rev-vdW-DF2 gives rhombohedral S2W (uniaxial strain ∥ [1-100]: +2.4%) a minimum optical phonon frequency ω_min at the Γ point (imaginary modes negative) of 286.0 cm⁻¹, an orientation-averaged phonon thermal conductivity at 300 K of 109.1 W/mK, a κph(300 K) perpendicular to the c axis of 162.1 W/mK and an isotopically pure lattice thermal conductivity κ_pure at 300 K, averaged over x, y and z of 144.2 W/mK. As measured, unstrained S2W (P63/mmc) has a thermal conductivity of 53 W/(m K) (bilayer) and a thermal conductivity of 124 W/(m K) (in the basal plane, 295 K). PBEsol predicts that tetragonal AlRu2Ti3 (space group No. 123) (remark: without LO-TO splitting) has a maximum zone-center phonon frequency (no LO-TO splitting) of 355 cm⁻¹. HSE06 gives rhombohedral As2Ga3InSb2 (space group No. 160) (external pressure of 8 GPa) a calculated direct gap Eg,dir of 0.561 eV. EV93 predicts that Cr2NiCu (space group P4/mmm) (on the lattice of Cr2PtCu) has a density of states within about 0.4 eV of the Fermi energy of 1.185 states/eV per atom and a maximum site-projected spin moment of 2.510 μB.